With revM06, we obtain for VY2O5 in C2/c (remark: doubtful) a calculated max. energy gap near E_F of 5.404 eV.
Calculations on Ca substituting for Mg (5-fold site) in Mg3BN3 in P4/mmm (1 in 24) with evGW0@r²SCAN yield a calculated max. energy gap near E_F of 1.161 eV and a calculated gap between the highest occupied and lowest unoccupied levels of 1.161 eV.
With DFT-HSE06, we obtain for Ag3PSe4 in Pmn2_1 a calculated max. energy gap near E_F of 1.310 eV and a calculated gap between the highest occupied and lowest unoccupied levels of 1.310 eV.
With PBEsol0, we obtain for the neutral As_Sb defect in AlGa6As5Sb2 in I-4m2 (28-atom supercell) a calculated max. energy gap near E_F of 1.464 eV and a calculated gap between the highest occupied and lowest unoccupied levels of 1.464 eV.
Calculations on the N_O defect in Na2H4AlO4Cl in P4/nmm (1 out of 16) with evGW0@r²SCAN (remark: doubtful) yield a calculated max. energy gap near E_F of 5.857 eV.
With r²SCAN0, we obtain for Au substituting for V in zircon-type LuVO4 in I41/amd (1 in 8) a calculated max. energy gap near E_F of 3.432 eV and a calculated gap between the highest occupied and lowest unoccupied levels of 3.432 eV. When undoped LuVO4 (I41/amd) is measured, the band gap is 3.79 eV (normal-incidence reflectance maximum).
With PBEsol+D3(BJ), we obtain for Ga7SeN8 in Cm (widely separated impurity pair) a calculated max. energy gap near E_F of 0.757 eV and a calculated gap between the highest occupied and lowest unoccupied levels of 0.757 eV.
Calculations on Ga substituting for Ag in AgNCO in R-3 (1 in 6) with r²SCAN50 yield a calculated max. energy gap near E_F of 6.618 eV and a calculated gap between the highest occupied and lowest unoccupied levels of 6.618 eV.
Calculations on Rb incorporated on the K sublattice in ordered K0.5Na0.5C in No. 62 (1 in 8) with DFT-HSE06 yield a calculated max. energy gap near E_F of 5.454 eV and a calculated gap between the highest occupied and lowest unoccupied levels of 5.454 eV.
With evGW0@PBEsol, we obtain for the Te_S defect in ZnCdSSe in P-4m2 (1 out of 8) a calculated max. energy gap near E_F of 1.637 eV and a calculated gap between the highest occupied and lowest unoccupied levels of 1.637 eV. Experiment gives Cd0.5Zn0.5S0.5Se0.5 (wurtzite, P63mc) a band gap of 2.43 eV (film, 300 K, optical transmission).
Calculations on the neutral v_Te defect (site 5 of 5) in Sb6STe8 in Cm (30-atom supercell) with r²SCAN+D3(BJ) yield a calculated max. energy gap near E_F of 0.591 eV and a calculated gap between the highest occupied and lowest unoccupied levels of 0.591 eV.
Calculations on the O_N defect (site 1 of 9) in BiN9 in P-1 (1 out of 36) with HSE06+D3(BJ) yield a calculated max. energy gap near E_F of 2.716 eV and a calculated gap between the highest occupied and lowest unoccupied levels of 0.000 eV.